Crystal & Space group & Case & Theory & Remark & Result & lab value \\
\hline
AgLi & Pm-3m & on the lattice of ScAg & WC & - & electronic density of states near the Fermi level (within about 0.2 eV) 0.302 states/eV per atom & - \\
Ba2CeMoO6 & Fm-3m & - & r2SCAN meta-GGA & - & formation energy from the elements -3.0 eV/atom & - \\
ScReC2 & R3m & - & r2SCAN meta-GGA & - & mass per unit volume 9.74 g cm⁻³; E_hull (compound itself excluded from the hull) 60 meV atom⁻¹; cohesive energy 7.09 eV/atom; electronic density of states at the Fermi level N(EF) 0.05 per eV per atom & - \\
ScPb3F9 & R-3 & - & r2SCAN+rVV10 & - & mass per unit volume 7.01 g cm⁻³; E_hull (compound itself excluded from the hull) 37 meV atom⁻¹; cohesive energy 4.75 eV/atom & - \\
InZr3N & Pm-3m & - & DFT (PBE) & - & mass per unit volume 7.24 g cm⁻³; cohesive energy 6.10 eV/atom; electronic density of states at the Fermi level N(EF) 0.82 per eV per atom & - \\
BN & P-6m2 & isolated sheet, 2 layers & rev-vdW-DF2 & - & cleaving energy 0.4 J/m² & - \\
ZrNa2N2 & P-3m1 & - & vdW-DF-cx & - & total magnetic moment per atom 0.0 μ_B/atom & - \\
TiSb2 & I4/mcm & +1.5% biaxial strain in the (001) plane & WC & doubtful & electronic density of states near the Fermi level (within about 0.2 eV) 0.290 states/eV per atom & - \\
rock-salt CaO & Fm-3m & - & DFT (PBEsol) & - & elastic constant C44 76.74 GPa; Poisson's ratio (Voigt–Reuss–Hill average) 0.219; vL (polycrystal) 8.071 km s⁻¹; aggregate shear-wave velocity VS 4.842 km s⁻¹; elastic Debye temperature θD 667.9 K & C44 83 GPa, Poisson's ratio 0.21 (isotropic average of measured elastic constants), longitudinal speed of sound 7.933 km/s (rock salt, 273 K, Hill average of single-crystal constants, ultrasonic pulse), transverse speed of sound 4.92 km/s (rock salt, 298 K, Hill average of single-crystal constants, ultrasonic pulse), Debye temperature 654 K (lime, polycrystal, 298 K, from elastic constants, 98% dense) \\
IrSi2 & Fm-3m & - & DFT (PBEsol) & - & logarithmically averaged phonon energy ħω_log 13.2 meV; intrinsic London penetration depth 40 nm; clean-limit coherence length 183 nm; relative spread of the superconducting gap Δk across the Fermi surface 20 %; λep⟨(ħω)²⟩ 369 meV² & - \\
tetragonal WSi2 & I4/mmm & -1.2% biaxial strain in the (001) plane & WC & - & electronic density of states near the Fermi level (within about 0.2 eV) 0.089 states/eV per atom; elastic strain energy 6.448 meV atom⁻¹; avg. in-plane stress (+ = tension) -6.567 GPa & - \\
Cr2BaTe4 & P21/m & - & r2SCAN fit to orders, mean field & - & Curie temperature TC in the mean-field approximation (energy-mapping method) 369 K & - \\
Li2Co2S3O12 & C2 & - & r2SCAN+U & - & highest magnetic moment on any atom 2.56 μ_B; energy of the lowest non-ferromagnetic order relative to the ferromagnetic state -3 meV per magnetic atom & - \\
CsYI3 & P63/mmc & - & r2SCAN+rVV10 & - & total magnetic moment per atom 0.0 μ_B/atom & - \\
O3-ScNaO2 & - & - & PW91 & - & directionally averaged hole effective mass (harmonic mean) 0.999 m0 & - \\
CuPdAuIn & P3m1 & - & SevenNet-0 (machine-learned potential) & - & lowest ω_opt(Γ) (< 0 if imaginary) 91.77 cm^-1 & - \\
RbNaGe2I6 & P21 & - & HSE06 hybrid DFT & - & calculated energy gap 2.9 eV & - \\
OsCrSr2O6 & P4/mcc & - & r2SCAN+U with spin-orbit coupling & - & canting angle of the magnetic moments 2.00 deg; weak moment m_WFM per magnetic atom 0.086 μ_B & - \\
AlYN2 & P3m1 & +3% biaxial strain in the (0001) plane & GW (G0W0 from PBE) & - & calculated minimum direct band gap 2.701 eV & - \\
Zn2Be15Sc2 & R-3m & - & DFT (PBE) & - & mean atomic volume 10 Å3/atom & - \\
TiCr2O5 & Cc & - & r2SCAN+rVV10 & - & formation energy from the elements -2.8 eV/atom & - \\
Pb6PrLi2 & I4/mmm & - & r2SCAN meta-GGA & - & formation energy from the elements -0.2 eV/atom & - \\
FeSrK3O3 & Cmcm & - & r2SCAN meta-GGA & - & formation energy from the elements -1.6 eV/atom & - \\
Sb2SiS3F4 & C2 & - & r2SCAN+rVV10 with independent particles and HSE06's gap, at long wavelengths & - & IPA birefringence Δn(0) in the static limit 0.231; static refractive index in the independent-particle approximation 2.04 & - \\